Calculated properties

* YSe2 (P21/c, #14): DFT-r2SCAN EFG tensor eigenvalue Vzz for Y -3.07 ×10²¹ V/m², asymmetry parameter η of the Y EFG tensor 0.52
* Bi4Al2S9 (P-3c1, #165): strained cells' levels (r²SCAN, without spin-orbit coupling) valence-band deformation potential 1.8 eV
* Au7Sn3 (C2/m): DFT-r2SCAN ε2^inter(3 eV) 8.8, ε2^inter(5 eV) 5.0
* Li3HoSb2 (P-3m1), (10-10) surface, ending in Li (out of LiSb) over Sb (out of LiSb) and LiHo: DFT-r2SCAN γ_surf 0.77 J m-2
* Fm-3m HfO2(110) on P4/nmm BiOF(001): r²SCAN+rVV10 with HSE06 band edges valence band offset ΔEv (positive if lower in the substrate) 0.791 eV, conduction band offset ΔEc (positive if lower in the substrate) 2.02 eV
* TiNbMn (I4mm): DFT-r2SCAN formation energy per atom -0.01 eV atom⁻¹
* YPd4 (P4/m, #83): DFT-r2SCAN cell volume per atom 16.7 Å^3/atom
* Mg8Ag2Au (C2/m, #12): DFT-r2SCAN Mg–Au nearest-neighbor distance 2.71 Å, Mg–Ag nearest-neighbor distance 2.79 Å
* Cu3SbSe4 (I-42m, #121): PBE+D3 cell volume per atom 22.4 Å^3/atom; vs observed: volume 22.59 Å³/atom (diffraction)
* BaMg4Sn2 (211) (P42/mnm, #136), top layer Mg, then MgSn: DFT-r2SCAN work function φ 3.46 eV
* Sr2RhIr2 (Immm): DFT-r2SCAN mean Bader effective charge QB of Sr 1.33 e, mean Bader effective charge QB of Rh -0.68 e, mean Bader effective charge QB of Ir -0.99 e
* CaLaMg10 (Pmmm, #47): DFT-r2SCAN ε2^inter(3 eV) 7.0, ε2^inter(5 eV) 1.8
* TiPd6Au2 (C2/m, #12): DFT-r2SCAN EFG tensor eigenvalue Vzz for Ti -0.77 ×10²¹ V/m², asymmetry parameter η of the Ti EFG tensor 0.80, magnitude of the Ti quadrupole coupling constant 4.60 MHz, frequency of the uppermost Ti NQR line 0.917 MHz
* vacancy-ordered double perovskite Cs2PdI6, mobile electrons: r²SCAN + SOC (remark: The undoped crystal's own electrons and holes change the coefficient by 10 μV/K or more up to 10¹⁹ per cm³ at 300 K, up to 10²⁰ at 600 K and up to 10²⁰ at 900 K, and the second set's often at heavier doping and lower temperature too. Those values hang on the gap, and on giving electrons and holes the same relaxation time. r2SCAN usually makes a gap too narrow. HSE06 gives these bands a gap of 0.40 eV) 900 K Seebeck coefficient when doped to 1e+18 carriers per cubic centimeter -57 μV K⁻¹, 900 K Seebeck coefficient when doped to 1e+19 carriers per cubic centimeter -59 μV K⁻¹, 900 K Seebeck coefficient when doped to 1e+20 carriers per cubic centimeter -83 μV K⁻¹, 900 K Seebeck coefficient when doped to 1e+21 carriers per cubic centimeter -60 μV K⁻¹
* monoclinic V6C5 (C2/m, #12): r²SCAN+SOC calculated bandgap 0.00 eV; vs observed: V6C5 (phase not stated): band gap 0 eV (metallic, no gap)
* Cs3As5O9 (P31m), holes: r²SCAN + SOC 300 K Seebeck coefficient when doped to 1e+18 carriers per cubic centimeter 715 μV K⁻¹, 300 K Seebeck coefficient when doped to 1e+19 carriers per cubic centimeter 516 μV K⁻¹, 300 K Seebeck coefficient when doped to 1e+20 carriers per cubic centimeter 319 μV K⁻¹, 300 K Seebeck coefficient when doped to 1e+21 carriers per cubic centimeter 130 μV K⁻¹